In2Li2GeS6 (#9) was studied in LAK, where its calculated minimum direct band gap equals 2.72 eV. Measurements on it find a band gap of 3.45 eV (powder).

Pt2EuNaP2 (#194) was studied in r2SCAN meta-GGA, where its interband ε2 at 0.5 eV equals 41, its interband ε2 at 0.75 eV equals 38, its interband ε2 at 1 eV equals 18, its interband ε2 at 1.25 eV equals 12, its interband ε2 at 1.5 eV equals 13 and its interband ε2 at 2 eV equals 11.